DFT results

* KZn(CO3)F (No. 188): DFT-r2SCAN strongest Raman line 333 cm-1, strongest Raman line percent of area 34, strongest Raman line efficiency 32 ×10⁻⁹ per cm per sr, total Raman efficiency 95 ×10⁻⁹ per cm per sr, mean electronic permittivity 2.47
* Mg2Zn3SeS4 (No. 119): DFT-r2SCAN strongest Raman line 68 cm-1, strongest Raman line percent of area 35, strongest Raman line efficiency 27 ×10⁻⁹ per cm per sr, total Raman efficiency 77 ×10⁻⁹ per cm per sr, mean electronic permittivity 4.81
* Tl4GeS4 (No. 9): r²SCAN+rVV10 and r²SCAN strongest Raman line 346 cm-1, strongest Raman line percent of area 18, strongest Raman line efficiency 2100 ×10⁻⁹ per cm per sr, total Raman efficiency 12000 ×10⁻⁹ per cm per sr, mean electronic permittivity 7.69
* monoclinic LaTaO4: DFT-r2SCAN strongest Raman line 726 cm-1, strongest Raman line percent of area 18, strongest Raman line efficiency 190 ×10⁻⁹ per cm per sr, total Raman efficiency 1000 ×10⁻⁹ per cm per sr, mean electronic permittivity 4.72; vs expt.: electronic permittivity 4.63 (monoclinic P21/c, ceramic, 300 K, infrared reflectivity fit)
* Zn2TeSe (No. 160): r²SCAN+rVV10 and r²SCAN strongest Raman line 157 cm-1, strongest Raman line percent of area 56, strongest Raman line efficiency 170 ×10⁻⁹ per cm per sr, total Raman efficiency 300 ×10⁻⁹ per cm per sr, mean electronic permittivity 7.22
* Ba4Si2Te5Se3 (No. 1): r²SCAN+rVV10 and r²SCAN strongest Raman line 177 cm-1, strongest Raman line percent of area 25, strongest Raman line efficiency 1200 ×10⁻⁹ per cm per sr, total Raman efficiency 4900 ×10⁻⁹ per cm per sr, mean electronic permittivity 5.97
* SrMgH4 (No. 36): DFT-r2SCAN strongest Raman line 1367 cm-1, strongest Raman line percent of area 13, strongest Raman line efficiency 44 ×10⁻⁹ per cm per sr, total Raman efficiency 330 ×10⁻⁹ per cm per sr, mean electronic permittivity 3.80
* CaLaNS (R3m): DFT-r2SCAN strongest Raman line 256 cm-1, strongest Raman line percent of area 31, strongest Raman line efficiency 220 ×10⁻⁹ per cm per sr, total Raman efficiency 730 ×10⁻⁹ per cm per sr, mean electronic permittivity 6.18
* BeSnAsP (No. 24): DFT-r2SCAN strongest Raman line 214 cm-1, strongest Raman line percent of area 32, strongest Raman line efficiency 10000 ×10⁻⁹ per cm per sr, total Raman efficiency 32000 ×10⁻⁹ per cm per sr, mean electronic permittivity 10.64
* Zr2TiPt4Sb4 (No. 121): DFT-r2SCAN strongest Raman line 214 cm-1, strongest Raman line percent of area 21, strongest Raman line efficiency 1500 ×10⁻⁹ per cm per sr, total Raman efficiency 7100 ×10⁻⁹ per cm per sr, mean electronic permittivity 16.65
* pre-perovskite PbTiO3 (I4/m): DFT-r2SCAN strongest Raman line 295 cm-1, strongest Raman line percent of area 21, strongest Raman line efficiency 560 ×10⁻⁹ per cm per sr, total Raman efficiency 2700 ×10⁻⁹ per cm per sr, mean electronic permittivity 5.31; vs expt.: PbTiO3 (P4mm): electronic permittivity 6.25